When AsFCl2 (space group Cm) (pressure: 6 GPa) is calculated with HSE06+D3(BJ) (remark: without LO-TO splitting), the highest Γ-point phonon frequency is 559 cm⁻¹. We ran PBEsol on AgHg2BS4 (space group I-4) (remark: without LO-TO splitting) and found that its highest Γ-point phonon frequency is 611 cm⁻¹. When CuWO3F2 (space group P21/m) is calculated with r2SCAN (remark: without LO-TO splitting), the highest Γ-point phonon frequency is 1009 cm⁻¹. When Ba2CaB2Te2Se4 (space group P-1) is calculated with PBEsol (remark: without LO-TO splitting), the highest Γ-point phonon frequency is 736 cm⁻¹. We ran r2SCAN on BiCuS (space group P1) (remark: without LO-TO splitting) and found that its highest Γ-point phonon frequency is 315 cm⁻¹. When Ir4RhAl5 (space group P4/m) is calculated with PBEsol (remark: without LO-TO splitting), the highest Γ-point phonon frequency is 393 cm⁻¹. We ran r2SCAN on MgZn3S4 (space group P-43m) (remark: without LO-TO splitting) and found that its highest Γ-point phonon frequency is 365 cm⁻¹. We ran r2SCAN on ZrIn2 (space group I41/amd) (remark: without LO-TO splitting) and found that its highest Γ-point phonon frequency is 197 cm⁻¹. We ran r2SCAN on K4PbF6 (space group R-3c) (remark: has imaginary modes; without LO-TO splitting) and found that its highest Γ-point phonon frequency is 366 cm⁻¹. We ran rVV10 on TiSn2Se6 (space group C2/m) (remark: without LO-TO splitting) and found that its highest Γ-point phonon frequency is 243 cm⁻¹. When MgAg2Al2 (space group C2/m) (pressure: 4.5 GPa) is calculated with PET-OMat-S (machine-learned potential) (remark: without LO-TO splitting), the highest Γ-point phonon frequency is 366 cm⁻¹. When NbCo4Al (space group F-43m) (uniaxial strain ε = +1.5% along [001]) is calculated with MACE-MPA-0 (machine-learned potential) (remark: without LO-TO splitting), the highest Γ-point phonon frequency is 336 cm⁻¹. When CaTiPt2Ge (space group I-4m2) is calculated with HSE06 (remark: without LO-TO splitting), the highest Γ-point phonon frequency is 277 cm⁻¹. We ran PBEsol on BaAl2Se4 (space group Cccm) (remark: without LO-TO splitting) and found that its highest Γ-point phonon frequency is 425 cm⁻¹. We ran PBEsol on BaPtAl2 (space group R3m) (remark: without LO-TO splitting) and found that its highest Γ-point phonon frequency is 356 cm⁻¹. We ran r2SCAN on half-Heusler NbCoGe (remark: without LO-TO splitting) and found that its highest Γ-point phonon frequency is 280 cm⁻¹. We ran r2SCAN on Ag2MgSiS4 (space group I-42m) (remark: without LO-TO splitting) and found that its highest Γ-point phonon frequency is 504 cm⁻¹. We ran PBEsol on ZnAlNO (space group Pmc21) (remark: without LO-TO splitting) and found that its highest Γ-point phonon frequency is 765 cm⁻¹. We ran SevenNet-0 (machine-learned potential) on Nb2W3Cr4 (space group P-3m1) (remark: without LO-TO splitting) and found that its highest Γ-point phonon frequency is 220 cm⁻¹. When Hf2Ta3Pt (space group R-3m) (constrained to the Hf2V3Pt lattice) is calculated with PBEsol (remark: without LO-TO splitting), the highest Γ-point phonon frequency is 334 cm⁻¹. We ran MACE-MPA-0+D3(BJ) (machine-learned potential) on ZnAl2SiP4 (space group I-42m) (remark: without LO-TO splitting) and found that its highest Γ-point phonon frequency is 448 cm⁻¹. We ran r2SCAN on HfMoP (space group P-62m) (remark: without LO-TO splitting) and found that its highest Γ-point phonon frequency is 406 cm⁻¹. We ran PBEsol on BeZn2STe2 (space group P63mc) (remark: without LO-TO splitting) and found that its highest Γ-point phonon frequency is 578 cm⁻¹. We ran SevenNet-0 (machine-learned potential) on MgYScNi2 (space group I-4m2) (remark: without LO-TO splitting) and found that its highest Γ-point phonon frequency is 281 cm⁻¹. When SnF4 (space group I-43m) (pressure: 6 GPa) is calculated with PBEsol+D3(BJ) (remark: without LO-TO splitting), the highest Γ-point phonon frequency is 598 cm⁻¹. When LiTaIrAl (space group F-43m) is calculated with LDA (remark: without LO-TO splitting), the highest Γ-point phonon frequency is 457 cm⁻¹. We ran PBEsol on RbLaAu2Br6 (space group R3) (remark: without LO-TO splitting) and found that its highest Γ-point phonon frequency is 171 cm⁻¹. When WTiSi2C4 (space group P3m1) is calculated with MACE-MPA-0 (machine-learned potential) (remark: without LO-TO splitting), the highest Γ-point phonon frequency is 715 cm⁻¹. We ran PET-OMat-S (machine-learned potential) on Ti6Al2N (space group P-3m1) (remark: without LO-TO splitting) and found that its highest Γ-point phonon frequency is 548 cm⁻¹. We ran HSE06 on CsAuCdTe2 (space group Cmme) (remark: without LO-TO splitting) and found that its highest Γ-point phonon frequency is 191 cm⁻¹. We ran r2SCAN+U on ε-Fe2O3 (remark: without LO-TO splitting) and found that its highest Γ-point phonon frequency is 736 cm⁻¹. When Fe2O3 (corundum-type alpha, R-3c) is measured, the highest zone-centre phonon is 614 cm⁻¹ (powder, Raman). We ran HSE06 on LaZn4In (space group Cmmm) (remark: without LO-TO splitting) and found that its highest Γ-point phonon frequency is 212 cm⁻¹.